Computed values

With r2SCAN, we obtain for Cr$_2$MgB$_6$ (Immm, no. 71) an average Bader charge of Mg of 1.69 e, an average Bader charge of Cr of 0.93 e and an average Bader charge of B of -0.59 e.
Calculations on Pt$_6$MnLa$_2$B (R-3m, no. 166) with r2SCAN yield a NN Pt–B separation of 2.11 Å, a NN Mn–Pt separation of 2.60 Å and a NN La–Pt separation of 3.06 Å.
With r2SCAN+rVV10, we obtain for sodium hexabromorhenate (Na$_2$ReBr$_6$) (R-3, no. 148) a magnitude of the spin contribution to the rhenium magnetic moment in the presence of SOC of 1.94 μB.
Calculations on Al$_6$AuCuY$_2$ (P4mm, no. 99) with r2SCAN yield a Fermi-level density of states of 0.25 per eV per atom.
With HSE06, we obtain for CdPb$_3$S$_2$Se$_2$(11-20) (R-3m, no. 166) (10.4 Å film) a surface energy per unit area of 0.31 J/m².
With r2SCAN, we obtain for InRh$_2$Ca$_6$ (Immm, no. 71) a net spin moment of 0.00 μ_B/atom.
With r2SCAN+rVV10, we obtain for HfCrTe$_4$ (P2/m, no. 10) a plasma energy of 3.13 eV, a r.m.s. Fermi speed of 5.47 ×10⁵ m/s, a product of resistivity and mean free path of 29.4 ×10⁻¹⁶ Ω m², a minimum plasma energy ħω_p of 2.45 eV, an ω$_p$,max of 3.64 eV and a ρλ product along the best axis of 22.2 ×10⁻¹⁶ Ω m².
Calculations on SnZnK$_2$F$_6$ (R-3, no. 148) with r2SCAN yield an E$_{form}$ of -2.67 eV per atom.
With r2SCAN+rVV10, we obtain for InCs$_4$AsCl$_{12}$ (P4/mmm, no. 123) a cesium electric field gradient (V$_{zz}$) of -2.19 ×10²¹ V/m², an asymmetry parameter of the electric field gradient at Cs of 0.44, a Cs NQCC (absolute value) of 0.182 MHz, a Cs NQR frequency ν$_{NQR}$ (highest line) of 0.038 MHz, an indium electric field gradient (V$_{zz}$) of 2.12 ×10²¹ V/m² and an asymmetry parameter of the electric field gradient at In of 0.00.
With r2SCAN, we obtain for Sc6Cu6Be14Zn3 (R-3m) a K$_0$ of 112 GPa.
With r2SCAN, we obtain for Co$_3$Mn$_2$Ge (Cmmm, no. 65) a stiffness coefficient c$_{44}$ of 128 GPa, a stiffness coefficient c$_{55}$ of 142 GPa and a stiffness coefficient c$_{66}$ of 75.5 GPa.
With HISS, we obtain for Au$_3$Sr$_2$Si (R-3m, no. 166) a N(E) within ~0.2 eV of E$_F$ of 0.336 states/eV per atom.
With r2SCAN+rVV10, we obtain for AuNp$_2$Sb$_4$ (P-4m2, no. 115) a plasma energy of 3.13 eV, a r.m.s. Fermi speed of 4.08 ×10⁵ m/s, a product of resistivity and mean free path of 22.8 ×10⁻¹⁶ Ω m², a minimum plasma energy ħω_p of 1.84 eV, an ω$_p$,max of 3.60 eV and a ρλ product along the best axis of 17.6 ×10⁻¹⁶ Ω m².
Calculations on a substitutional tellurium impurity at the nickel site in gamma-nickel orthosilicate (1 in 8) with r2SCAN+rVV10 yield a substitutional energy of 5.16 eV.
Calculations on SnInAgSe$_3$ (Cmcm, no. 63) with r2SCAN+rVV10 yield a 4d-projected electron count per Ag site in the occupied bands of 9.8, a centroid of the occupied Ag 4d PDOS (E$_{VBM}$ = 0) of -4.31 eV, a 5s-projected electron count per In site in the occupied bands of 1.0, a centroid of the occupied In 5s PDOS (E$_{VBM}$ = 0) of -6.23 eV, a 5p-projected electron count per In site in the occupied bands of 1.6 and a 5s-projected electron count per Sn site in the occupied bands of 1.8.
With r2SCAN, we obtain for Li3NbO4 (I4/mmm) (at 3 GPa) a cell volume per atom of 8.6 Å³ per atom. Measurements on Li3NbO4 (C2/m) at ambient pressure find a volume of 9.39 Å³/atom (20 K, diffraction).
With r2SCAN, we obtain for Ca$_4$AsPO (I4mm, no. 107) an ε$_∞$ of 6.70, a vibrational part of the static dielectric constant of 16.6, a RI of 2.59, a birefringence magnitude of 0.088, a reflectivity below the band gap of 0.196 and an electronic polarizability of 24.2 Å³ per formula unit.
Calculations on Si$_4$GeC$_3$ (P-43m, no. 215) (+1.6% biaxial strain in the (001) plane, other dimensions held) with PET-MAD-S 1.6 (machine-learned potential) yield a wavenumber of the lowest-lying optical phonon at the Brillouin zone centre (negative if imaginary) of 227.1 cm⁻¹.
Calculations on TaPt2 (I4/mmm) with WC yield a N(E) within ~0.2 eV of E$_F$ of 0.414 states/eV per atom and a mean carrier speed at the Fermi energy of 5.120 10⁵ m/s.
With r2SCAN, we obtain for Co$_4$YB$_4$ (P4$_2$/n, no. 86) a stiffness coefficient c$_{11}$ of 362 GPa, a stiffness coefficient c$_{12}$ of 165 GPa, a stiffness coefficient c$_{13}$ of 120 GPa, a stiffness coefficient c$_{33}$ of 487 GPa, a stiffness coefficient c$_{44}$ of 112 GPa and a stiffness coefficient c$_{66}$ of 142 GPa.
Calculations on Sr2Sn (Pnma) (at 300 K) with r2SCAN yield an ω at 50% κ$_{ph}$ accumulation of 35 cm⁻¹ and an ω at 90% κ$_{ph}$ accumulation of 89 cm⁻¹.
With r2SCAN, we obtain for SrMg2In2 (P4/nmm) a wavelength of the reflectance dip of 570 nm and a R at the reflectance dip of 50 %.
Calculations on Sc3IrGa3Sn2 (P-62m) with r2SCAN yield a scandium electric field gradient (V$_{zz}$) of -1.44 ×10²¹ V/m², an asymmetry parameter of the electric field gradient at Sc of 0.68, a Sc NQCC (absolute value) of 7.64 MHz, a Sc NQR frequency ν$_{NQR}$ (highest line) of 1.56 MHz, a gallium electric field gradient (V$_{zz}$) of -9.59 ×10²¹ V/m² and an asymmetry parameter of the electric field gradient at Ga of 0.13.
Calculations on the (111) surface of Ba2RuH6 (Fm-3m) (ending in Ba over 3 H, from the bulk band edges) with HSE06 yield a CBM depth below vacuum of 0.40 eV.
Calculations on Ba$_2$GeAs$_2$ (P2$_1$/c, no. 14) with r2SCAN yield a computed VBM–CBM gap of 0.00 eV.
With HSE06+SOC, we obtain for ordered PtSe$_{0.5}$S$_{0.5}$ (P-4m2, no. 115) an a-axis Seebeck coefficient α$_a$ (undoped, T = 900 K) of -82 μV/K and an undoped c-axis Seebeck coefficient at 900 K of -259 μV/K.
Calculations on Rb3Au7 (Cmmm) (no spin) with r2SCAN yield a density of 9.86 g/cm^3, a cohesive energy E$_c$ of 2.93 eV per atom and a DOS at the Fermi level of 0.213 per eV per atom.
With r2SCAN+U, we obtain for In$_2$NiNa$_3$O$_6$ (C2/m, no. 12) a computed lowest direct bandgap of 0.81 eV.
Calculations on P63mc PbI2(0001) [4H polytype] on P63/m LaBr3(10-10) with r2SCAN+rVV10 with HSE06 band edges yield a valence band step from LaBr$_3$ to PbI$_2$ of 0.977 eV and a conduction band step from LaBr$_3$ to PbI$_2$ of -1.23 eV.
Calculations on BAl3P3Sb (Pmm2) with LDA yield a wavenumber of the lowest-lying optical phonon at the Brillouin zone centre (negative if imaginary) of 61.34 cm⁻¹.
Calculations on Ba4IrAg2 (C2/m) with r2SCAN yield a stiffness coefficient c$_{46}$ of 0.4 GPa.
With HSE06, we obtain for amorphous Ge$_{12}$Sb$_7$Te$_{81}$ (at.%) (remark: a learned potential made the glass) a computed E$_g$ excluding tail states of 1.200 eV.